Computed values

Task: estimate the PBEsol+DMFT result for ZnRh2Hf [Pmmm].
Answer: electronic heat capacity coefficient γ 3.164 mJ/(mol K²)

Q: What does r2SCAN+rVV10 give for InLaBa3S6 [R-3c]?
A: The isochoric heat capacity (50 K) is 94 J/(mol K), the isochoric heat capacity (100 K) is 183 J/(mol K), the isochoric heat capacity (200 K) is 243 J/(mol K), the isochoric heat capacity (298 K) is 260 J/(mol K), the isochoric heat capacity (600 K) is 271 J/(mol K) and the isochoric heat capacity (1000 K) is 273 J/(mol K).

Task: estimate the r2SCAN+rVV10 result for Ag3SbSe4 [Pmn21].
Answer: vibrational entropy (50 K) 89.6 J/(mol K), vibrational entropy (100 K) 180.0 J/(mol K), vibrational entropy (200 K) 299.2 J/(mol K), vibrational entropy (298 K) 375.2 J/(mol K), vibrational entropy (600 K) 512.0 J/(mol K) and vibrational entropy (1000 K) 613.6 J/(mol K)

Task: estimate the PBEsol+DMFT result for Fe2ScCP [Cmcm].
Answer: electronic heat capacity coefficient γ 7.455 mJ/(mol K²)

Task: estimate the r2SCAN meta-GGA result for Ga4ZnSc [Immm].
Answer: energy above hull 63 meV/atom, cohesive energy 3.09 eV/atom, states at Fermi level 0.28 per eV per atom, unenhanced Sommerfeld coefficient 3.96 mJ/(mol K²) and density 6.36 g/cm³

Task: estimate the r2SCAN+rVV10 result for FeSb2Se4 [C2/m].
Answer: vibrational entropy (50 K) 46.2 J/(mol K), vibrational entropy (100 K) 120.4 J/(mol K), vibrational entropy (200 K) 224.7 J/(mol K), vibrational entropy (298 K) 291.2 J/(mol K), vibrational entropy (600 K) 410.9 J/(mol K) and vibrational entropy (1000 K) 499.8 J/(mol K)

Q: What does PBEsol+DMFT give for In3Pd4Co [P2/m] ((001) biaxial strain, ε = +1.6%)?
A: The electronic heat capacity coefficient γ is 87.84 mJ/(mol K²).

Q: What does r2SCAN meta-GGA give for IrPTe [P213]?
A: The isochoric heat capacity (50 K) is 13.8 J/(mol K), the isochoric heat capacity (100 K) is 37.2 J/(mol K), the isochoric heat capacity (200 K) is 59.4 J/(mol K), the isochoric heat capacity (298 K) is 66.9 J/(mol K), the isochoric heat capacity (600 K) is 72.6 J/(mol K) and the isochoric heat capacity (1000 K) is 74.1 J/(mol K).

Q: What does r2SCAN meta-GGA give for PtNi4V5 [P4/mmm]?
A: The energy above hull is 94 meV/atom, the cohesive energy is 5.00 eV/atom, the states at Fermi level is 0.80 per eV per atom, the unenhanced Sommerfeld coefficient is 18.8 mJ/(mol K²), the density is 9.26 g/cm³ and the formation energy with spin-orbit coupling is -0.238 eV/atom.

Task: estimate the r2SCAN meta-GGA result for BiHoLi3Sb [P3m1] (remark: 4f levels left out).
Answer: energy above hull 1 meV/atom, states at Fermi level 0.014 per eV per atom, unenhanced Sommerfeld coefficient 0.18 mJ/(mol K²), density 6.58 g/cm³ and formation energy with spin-orbit coupling -0.863 eV/atom

Task: estimate the r2SCAN meta-GGA result for AuSn with Co on 1 of 10 Au sites.
Answer: volume change on forming from the elements 0.466 %, heat of formation -0.164 eV/atom and energy above competing phases 0.016 eV/atom

Task: estimate the r2SCAN meta-GGA result for AuCuGe [P4/nmm].
Answer: energy above hull 113 meV/atom, cohesive energy 3.66 eV/atom, states at Fermi level 0.34 per eV per atom, unenhanced Sommerfeld coefficient 2.40 mJ/(mol K²), density 11.55 g/cm³ and formation energy with spin-orbit coupling 0.069 eV/atom

Q: What does PBEsol+DMFT give for AgV6Se8 [R-3]?
A: The electronic heat capacity coefficient γ is 38.49 mJ/(mol K²).

Q: What does r2SCAN meta-GGA give for RbMgCO3F [P-62m]?
A: The isochoric heat capacity (50 K) is 35.0 J/(mol K), the isochoric heat capacity (100 K) is 68.6 J/(mol K), the isochoric heat capacity (200 K) is 104.3 J/(mol K), the isochoric heat capacity (298 K) is 123.2 J/(mol K), the isochoric heat capacity (600 K) is 151.2 J/(mol K) and the isochoric heat capacity (1000 K) is 164.5 J/(mol K).

Q: What does r2SCAN+rVV10 give for ZnTmCsSe3 [Cmcm]?
A: The vibrational entropy (50 K) is 42.6 J/(mol K), the vibrational entropy (100 K) is 106.2 J/(mol K), the vibrational entropy (200 K) is 195.6 J/(mol K), the vibrational entropy (298 K) is 252.0 J/(mol K), the vibrational entropy (600 K) is 354.6 J/(mol K) and the vibrational entropy (1000 K) is 430.8 J/(mol K).

Q: What does r2SCAN meta-GGA give for ferroelectric monopotassium phosphate (KH2PO4)?
A: The isochoric heat capacity (50 K) is 26.4 J/(mol K), the isochoric heat capacity (100 K) is 54.4 J/(mol K), the isochoric heat capacity (200 K) is 87.2 J/(mol K), the isochoric heat capacity (298 K) is 108.8 J/(mol K), the isochoric heat capacity (600 K) is 151.2 J/(mol K) and the isochoric heat capacity (1000 K) is 174.4 J/(mol K).
Measurements on KH2PO4 (I-42d) find a heat capacity of 116.6 J/(mol K) (298.15 K, National Bureau of Standards evaluation of calorimetric data).

Q: What does r2SCAN meta-GGA give for SrCoAgGe [P4/nmm]?
A: The energy above hull is 124 meV/atom, the cohesive energy is 3.57 eV/atom, the states at Fermi level is 0.47 per eV per atom, the unenhanced Sommerfeld coefficient is 4.40 mJ/(mol K²) and the density is 6.22 g/cm³.

Q: What does r2SCAN+U give for orthorhombic YMnO3 [Pnma]?
A: The isochoric heat capacity (50 K) is 11.0 J/(mol K), the isochoric heat capacity (100 K) is 36.5 J/(mol K), the isochoric heat capacity (200 K) is 77.5 J/(mol K), the isochoric heat capacity (298 K) is 98.0 J/(mol K), the isochoric heat capacity (600 K) is 117.0 J/(mol K) and the isochoric heat capacity (1000 K) is 121.5 J/(mol K).

Q: What does PBEsol+DMFT give for layered perovskite SRO214 (Sr2RuO4) (at a pressure of 10 GPa)?
A: The electronic heat capacity coefficient γ is 15.281 mJ/(mol K²).
Experiment gives Sr2RuO4 (K2NiF4 type, I4/mmm) at ambient pressure a Sommerfeld coefficient of 38.01 mJ/(mol K²).

Q: What does PBEsol+DMFT give for the (110) surface of Hf2FeCu [Fm-3m] (8.9 Å film)?
A: The electronic heat capacity coefficient γ is 10.116 mJ/(mol K²).

Q: What does r2SCAN+U+rVV10 give for NiPbAg2Cl8 [P2/m]?
A: The energy above hull is 72 meV/atom, the states at Fermi level is 0.44 per eV per atom, the unenhanced Sommerfeld coefficient is 12.4 mJ/(mol K²), the density is 4.40 g/cm³ and the formation energy with spin-orbit coupling is -0.756 eV/atom.

Task: estimate the r2SCAN+rVV10 result for melt-quenched amorphous Si0.66Ca0.34O0.53N0.76 (remark: a learned potential made the glass).
Answer: vibrational entropy at 300 K 1.73 k_B per atom and zero-point energy 94.5 meV/atom

Task: estimate the r2SCAN meta-GGA result for AgAl4 [Immm].
Answer: energy above hull 48 meV/atom, cohesive energy 3.42 eV/atom, states at Fermi level 0.34 per eV per atom, unenhanced Sommerfeld coefficient 3.95 mJ/(mol K²) and density 4.40 g/cm³

Task: estimate the DFT (PBEsol) result for L12 AlCu3.
Answer: lowest optical phonon at the zone centre (negative if imaginary) 166.2 cm⁻¹, mean linear thermal expansion coefficient at 300 K 14.55 10⁻⁶/K, mean Grüneisen parameter at 300 K 2.030, heat capacity at constant pressure at 300 K 95.92 J/(mol K) and entropy at 298.15 K 121.84 J/(mol K)
As measured, AlCu3 (phase not stated) has a heat capacity of 96.4 J/(mol K) (298 K).